C14H14Cu2I2N4 in P-1 by r2SCAN+rVV10 shifted to the HSE06 gap => calculated optical absorption onset relative to E$_g$ 0.17 eV, photon energy at which the direct absorption coefficient reaches 10 μm⁻¹ 2.77 eV, optical absorption coefficient for vertical transitions at a wavelength of 589 nm 0.00 per μm, maximum theoretical PV efficiency for a 0.5-micrometer-thick absorber (direct absorption only) 12.2 %
BaFe$_4$As$_{12}$ skutterudite by r2SCAN => calculated E$_{gap}$ 0.00 eV [observed: band gap = 0 eV (filled skutterudite, a metal, no gap)]
Sb$_5$B$_2$P$_5$As$_2$ in Imm2, in the unit cell of In$_5$B$_2$P$_5$As$_2$ by r2SCAN => DOS within ~0.4 eV of E$_F$ 0.389 states/eV per atom
CdZnPbO$_4$ (cadmium zinc lead oxide) in Imma by r2SCAN+rVV10 => calculated min. direct gap 0.204 eV
Cs3ScSe3 in C2/m by HSE06 => calculated smallest valence-to-conduction band separation at the same k-point 3.21 eV, calculated SOC-corrected band gap 3.17 eV
KCdCl3 in Pnma by the study of doping limits (r2SCAN, against HSE06's band edges) => n-type doping limit below the conduction band minimum 0.90 eV, p-type doping limit relative to the valence band maximum 0.38 eV
C18H22Br4Hg2S2 in P-1 by r2SCAN+rVV10 => hull distance 86 meV atom⁻¹, cohesive energy E$_c$ 4.37 eV atom⁻¹, crystallographic density D$_x$ 2.93 g/cm^3, formation energy with SOC -0.129 eV atom⁻¹
Na2SrF4 in I41/amd by r2SCAN shifted to the HSE06 gap => refractive index n (λ → ∞) 1.39, high-frequency dielectric constant 1.94, real part of the complex refractive index at 589 nm 1.40, optical birefringence (λ → ∞) 0.004, Δn at 589 nm 0.004, Abbe number V$_d$ 100
L12 ScAl$_3$ in Pm$\bar{3}$m by r2SCAN => calculated E$_{gap}$ 0.00 eV
Ag$_2$HfF$_6$ (silver hafnium fluoride) in P2$_1$/c by r2SCAN => cell volume per atom 16.9 Å3/atom
Sc5Ge4 in Cmce by r2SCAN => formation energy per atom -0.93 eV atom⁻¹
AgCu$_5$F$_{12}$ (silver copper fluoride) in P$\bar{1}$ by r2SCAN+U => avg. Bader vol. (Ag) 15.1 Å3, avg. Bader vol. (Cu) 9.3 Å3, avg. Bader vol. (F) 12.8 Å3
C$_7$H$_{14}$Cl$_2$O$_3$ in Pmn2$_1$ by r2SCAN+rVV10 shifted to the HSE06 gap => refractive index along the a axis at 589 nm 1.62, n$_b$(589 nm) 1.55, refractive index n in the crystallographic c direction at λ = 589 nm 1.56
intermetallic CsK$_3$Au$_4$ in R$\bar{3}$m by r2SCAN => valence-band separation E$_{v1}$ − E$_{v2}$ 2.13 eV
intermetallic TaRhCu in Ama2 by r2SCAN => absorption cross section per unit volume of a small sphere in water from 400 to 700 nm 7.7 μm²/μm³, absorption cross section per unit volume of a small sphere in water from 700 to 1350 nm 4.5 μm²/μm³
CuSeO$_3$ in P2$_1$/m by r2SCAN+rVV10 => cell volume per atom 13.7 Å3/atom [observed: CuSeO3 (P-1): volume = 13.20 Å³/atom (diffraction)]
Hf3S4Se2 in P31m, sheet, 2 layers by r2SCAN+D3(BJ) (remark: doubtful) => surface ionization potential 6.29 eV
Sr$_2$PaVS$_6$ (strontium protactinium vanadium sulfide) in P2$_1$/c by r2SCAN => avg. Bader vol. (Sr) 19.0 Å3, avg. Bader vol. (Pa) 18.4 Å3, avg. Bader vol. (V) 10.0 Å3, avg. Bader vol. (S) 28.4 Å3
HfTe$_3$ (hafnium telluride) in P2$_1$/m, dilute Ge solute by r2SCAN+rVV10 (remark: it replaces Hf; with a chemical potential of -2.89 eV for the replaced atom) => E$_{sol}$ relative to the pure solute element 1.19 eV
BiPO$_4$ in P2$_1$/m by r2SCAN => single-crystal elastic constant C11 91.4 GPa, single-crystal elastic constant C12 34.0 GPa, single-crystal elastic constant C13 36.0 GPa, single-crystal elastic constant C22 183 GPa, single-crystal elastic constant C23 42.7 GPa, single-crystal elastic constant C33 112 GPa
PbS$_2$O$_3$ in Pbca by r2SCAN+rVV10 => effective hole mass for density of states calculations 9.4 mₑ, effective density of states for holes at T = 300 K 7.3e+20 cm⁻³, valence-band separation E$_{v1}$ − E$_{v2}$ 0.00 eV
CuPS$_4$ in C2/c by r2SCAN and r2SCAN+rVV10 => high-frequency dielectric constant 6.42, ionic permittivity 1.71, index of refraction (n) 2.53, refractive index anisotropy (Δn) 1.065, reflectivity below the band gap 0.188, electronic polarizability 22.2 Å³ per formula unit
CaNd$_3$Te$_4$ (calcium neodymium telluride) in R$\bar{3}$m by r2SCAN => cell volume per atom 32.5 Å3/atom
ZnCr2O4 in Fd-3m by LDA (remark: without LO-TO splitting) => maximum zone-center phonon frequency (no LO-TO splitting) 692 cm⁻¹ [observed: highest zone-centre phonon = 688 cm⁻¹ (cubic spinel, single crystal, 300 K, Raman scattering)]